When triclinic MgVO2(PO4) [#1] is calculated with r²SCAN, the calculated band gap is 2.56 eV.
When hexagonal WB2C2 [#194] is calculated with HSE, the calculated band gap is 0.00 eV.
We ran r2SCAN+SOC on monoclinic Ca4SbNbS8 [#12] and found that its calculated band gap is 0.00 eV.
When KLaO2 [R-3m] is calculated with r²SCAN, the calculated band gap is 4.24 eV.
When beta-cristobalite SiO2 [#122] is calculated with PBE+D3, the calculated band gap is 5.94 eV. In the lab, SiO2 (phase not stated) shows a band gap of 9.0 eV (300 K).
We ran HSE06@PBE on orthorhombic K2PtS2(010) [#71] (film 6.9 angstroms in thickness) and found that its calculated band gap is 2.45 eV.
We ran GGA-PBEsol on hexagonal InI [#194] and found that its calculated band gap is 0.44 eV.
When SrCa(CO3)2 [R-3] is calculated with HSE, the calculated band gap is 6.87 eV.
We ran GW (G0W0@PBE) on delafossite CuGaO2 [R-3m] (+3.6% uniaxial strain along [0001]) and found that its calculated band gap is 1.80 eV. Experiment gives unstrained CuGaO2 (R-3m) a band gap of 2.55 eV (powder, optical absorption).
When rhombohedral NaLaS2 [#160] is calculated with HSE, the calculated band gap is 3.38 eV.
When Zn6S5Se [P3m1] (-3% biaxial strain in the (0001) plane, other dimensions held) is calculated with HSE06@PBE, the calculated band gap is 2.87 eV.
We ran HSE on Hg3TaOF5 [P1] and found that its calculated band gap is 3.14 eV.